Q: What does r2SCAN+U give for the calcium bismuth iron oxide Ca2BiFeO6 (#12)?
A: The V/N is 12.5 Å3/atom.

Task: estimate the r2SCAN+U result for Sr2TiMoO6 (P21/c).
Answer: V/N 12.4 Å3/atom

Task: estimate the r²SCAN result for the calcium silver phosphide CaAgP (#129).
Answer: V/N 20.5 Å3/atom
Experiment gives CaAgP (P-62m) a volume of 19.93 Å³/atom (diffraction).

Task: estimate the r²SCAN result for Nb2CrRh9 (P4/mmm).
Answer: V/N 14.2 Å3/atom

Task: estimate the r2SCAN+rVV10 result for C7H4S3 (#15).
Answer: V/N 12.8 Å3/atom

Q: What does r²SCAN give for ordered BeSnAs0.5P1.5 (#5)?
A: The V/N is 20.4 Å3/atom.

Q: What does r2SCAN+rVV10 give for the yttrium nickel gallium germanide Y2Ni4GaGe3 (#99)?
A: The V/N is 15.8 Å3/atom.

Task: estimate the vdW-DF2 result for the Mg-Ag-Zn-Al compound MgAgZn4Al6 (#12).
Answer: V/N 18.0 Å3/atom

Task: estimate the r²SCAN result for the calcium indium iridium oxide CaInIrO6 (#163).
Answer: V/N 13.4 Å3/atom

Q: What does r²SCAN give for the La-Pt-Au compound La3Pt2Au3 (#63)?
A: The V/N is 24.2 Å3/atom.

Task: estimate the r2SCAN+U result for MgMnO2 (Pmmn).
Answer: V/N 10.2 Å3/atom

Task: estimate the TM result for the Mg-Y-Au-Cu compound MgYAuCu (#216).
Answer: V/N 19.0 Å3/atom